Simulation summary

PBEsol gives YScTa2O8 (space group P2, monoclinic) a mean electronic relative permittivity of 4.910, a mean linear thermal expansion coefficient at 300 K of 2.333 10⁻⁶/K, a mean Grüneisen parameter at 300 K of 0.320, a heat capacity at constant pressure at 300 K of 228.0 J/(mol K), an entropy at 298.15 K of 232.2 J/(mol K) and a long-wavelength refractive index (mean over directions) of 2.216.

Measurements on BaS (Fm-3m) at ambient pressure find a heat capacity of 49.4 J/(mol K) (298.15 K, evaluated compilation) and a refractive index of 2.155 (at 589 nm). Measurements on BaS (cubic, Fm-3m) at ambient pressure find a linear thermal expansion coefficient of 12 10⁻⁶/K (298 to 1273 K) and a standard entropy of 78.2 J/(mol K) (298 K). Measurements on BaS (rock-salt, Fm-3m) at ambient pressure find an electronic permittivity of 4.5. PBEsol predicts that rock salt barium sulfide (BaS) (external pressure of 0.5 GPa) has a mean electronic relative permittivity of 5.027, a mean linear thermal expansion coefficient at 300 K of 12.10 10⁻⁶/K, a mean Grüneisen parameter at 300 K of 1.399, a heat capacity at constant pressure at 300 K of 48.74 J/(mol K), an entropy at 298.15 K of 78.30 J/(mol K) and a long-wavelength refractive index (mean over directions) of 2.242.

PBEsol gives HgAlGaS4 (space group I-4) a mean electronic relative permittivity of 6.505, a mean linear thermal expansion coefficient at 300 K of 8.244 10⁻⁶/K, a mean Grüneisen parameter at 300 K of 0.617, a heat capacity at constant pressure at 300 K of 155.47 J/(mol K), an entropy at 298.15 K of 214.06 J/(mol K) and a long-wavelength refractive index (mean over directions) of 2.550.

PBEsol gives Al6PN5 (space group P31m, trigonal) a mean electronic relative permittivity of 5.612, a mean linear thermal expansion coefficient at 300 K of 3.480 10⁻⁶/K, a mean Grüneisen parameter at 300 K of 0.765, a heat capacity at constant pressure at 300 K of 199.7 J/(mol K), an entropy at 298.15 K of 150.8 J/(mol K) and a long-wavelength refractive index (mean over directions) of 2.369.

PBEsol predicts that ordered Ba0.75Sr0.25Cl2 (space group Pm-3m, cubic) has a mean electronic relative permittivity of 3.042, a mean linear thermal expansion coefficient at 300 K of 22.43 10⁻⁶/K, a mean Grüneisen parameter at 300 K of 1.777, a heat capacity at constant pressure at 300 K of 74.97 J/(mol K), an entropy at 298.15 K of 120.36 J/(mol K) and a long-wavelength refractive index (mean over directions) of 1.744.

Measurements on Mg0.5Zn0.5F2 (phase not stated) find a refractive index of 1.4 (single crystal, at 589 nm, in the basal plane). PBEsol gives ordered Mg0.5Zn0.5F2 (space group I41md, tetragonal) a mean electronic relative permittivity of 2.266, a mean linear thermal expansion coefficient at 300 K of 8.810 10⁻⁶/K, a mean Grüneisen parameter at 300 K of 0.903, a heat capacity at constant pressure at 300 K of 63.48 J/(mol K), an entropy at 298.15 K of 66.18 J/(mol K) and a long-wavelength refractive index (mean over directions) of 1.506.

PBEsol predicts that ordered BaTe0.25Se0.75 (space group Pm-3m, cubic) has a mean electronic relative permittivity of 5.718, a mean linear thermal expansion coefficient at 300 K of 14.86 10⁻⁶/K, a mean Grüneisen parameter at 300 K of 1.520, a heat capacity at constant pressure at 300 K of 50.04 J/(mol K), an entropy at 298.15 K of 94.62 J/(mol K) and a long-wavelength refractive index (mean over directions) of 2.391.